Simulation summary

We ran r²SCAN+rVV10 on CsRbBeI4 (P2_1/m, monoclinic) and found that its energy above hull is 0.0 meV/atom, its cohesive energy is 2.95 eV/atom, its density is 4.24 g/cm³ and its formation energy with spin-orbit coupling is -1.314 eV/atom.
When holes in AuIn5S8 (F-43m, cubic) is calculated with HSE06 + spin-orbit coupling, the Seebeck coefficient at 600 K (doping 1e+18 per cm³) is 44 μV/K, the Seebeck coefficient at 600 K (doping 1e+19 per cm³) is 568 μV/K, the Seebeck coefficient at 600 K (doping 1e+20 per cm³) is 390 μV/K and the Seebeck coefficient at 600 K (doping 1e+21 per cm³) is 190 μV/K.
When La2CoAgC (P4/mmm, tetragonal) is calculated with r2SCAN, the interband ε2 (3 eV) is 8.6 and the interband ε2 (5 eV) is 5.7.
When Mg2Ge3ZnO6 (Pm, monoclinic) is calculated with r²SCAN+rVV10, the mean distance from the Ge site to its 4 nearest neighbours is 2.018 Å.
When Co4NiIr4 (I4/mmm, tetragonal) is calculated with r2SCAN, the field gradient Vzz (Co) is 2.48 ×10²¹ V/m², the quadrupole coupling size (Co) is 25.2 MHz, the highest NQR line (Co) is 5.38 MHz, the field gradient Vzz (Ni) is 0.31 ×10²¹ V/m² and the field gradient's asymmetry (Ni) is 0.00.
We ran r2SCAN on SbInF6 (R-3, rhombohedral) (remark: doubtful: two programs disagree under PBEsol) and found that its Poisson's ratio (Hill average) is 0.136.
We ran r2SCAN on Y4MnIn (C2/m, monoclinic) and found that its mean Bader basin volume (Y) is 22.4 Å³, its mean Bader basin volume (Mn) is 31.0 Å³ and its mean Bader basin volume (In) is 47.7 Å³.
When NiAl(110) on top of Sr-terminated SrHfO3(010) is calculated with r²SCAN+rVV10, the spacing is 2.68 Å.
When gadolinium scandate (Imma, orthorhombic) is calculated with r²SCAN shifted to the HSE06 gap, the refractive index at 589 nm (along a) is 2.08, the refractive index at 589 nm (along b) is 2.07 and the refractive index at 589 nm (along c) is 2.13. Measurements on GdScO3 (Pnma) find a refractive index of 2.17 (film, ellipsometry at 400 nm).
When CrRuZn (I4mm, tetragonal) is calculated with r2SCAN, the energy of formation is -0.01 eV per atom.
When conduction electrons in SmAlGe (I4_1md, tetragonal) is calculated with r²SCAN + spin-orbit coupling (remark: The undoped crystal's own electrons and holes change the coefficient by 10 μV/K or more up to 10²⁰ per cm³ at 300 K, up to 10²⁰ at 600 K and up to 10²¹ at 900 K, and the second set's often at heavier doping and lower temperature too. Those values, of which some even have their sign reversed, hang on the overlap, and on giving electrons and holes the same relaxation time. r2SCAN can close a real gap. In the DFT code and without spin-orbit coupling, HSE06 gives these bands no gap), the Seebeck coefficient at 900 K (doping 1e+18 per cm³) is 3 μV/K, the Seebeck coefficient at 900 K (doping 1e+19 per cm³) is 0 μV/K, the Seebeck coefficient at 900 K (doping 1e+20 per cm³) is -25 μV/K and the Seebeck coefficient at 900 K (doping 1e+21 per cm³) is -105 μV/K.
We ran r2SCAN on Sm3GaO6 (Cmc2_1, orthorhombic) (remark: signs depend on the cell's orientation) and found that its piezoelectric strain coefficient (d15) is 6.4 pC/N, its piezoelectric strain coefficient (d24) is 2.5 pC/N, its piezoelectric strain coefficient (d31) is -0.2 pC/N, its piezoelectric strain coefficient (d32) is -1.2 pC/N and its piezoelectric strain coefficient (d33) is 0.9 pC/N.
When V2Ir2Pd (P4/mbm) is calculated with r2SCAN, the resistivity times mean free path along worst axis is 19.7 ×10⁻¹⁶ Ω m².
We ran rev-vdW-DF2 on Hf2Sn2C3O (R-3m, rhombohedral) (under 15 GPa) and found that its calculated band gap is 0.00 eV.
When Fe3NiAs2 (Pmc2_1, orthorhombic) is calculated with HSE06, the calculated band gap is 0.00 eV.
We ran HSE06 on FePS (Pmn21) and found that its calculated band gap is 0.00 eV. When FePS (arsenopyrite type, P21/c) is measured, the band gap is 0.25 eV (ceramic, thermal gap, from data above 500 K, resistivity versus temperature).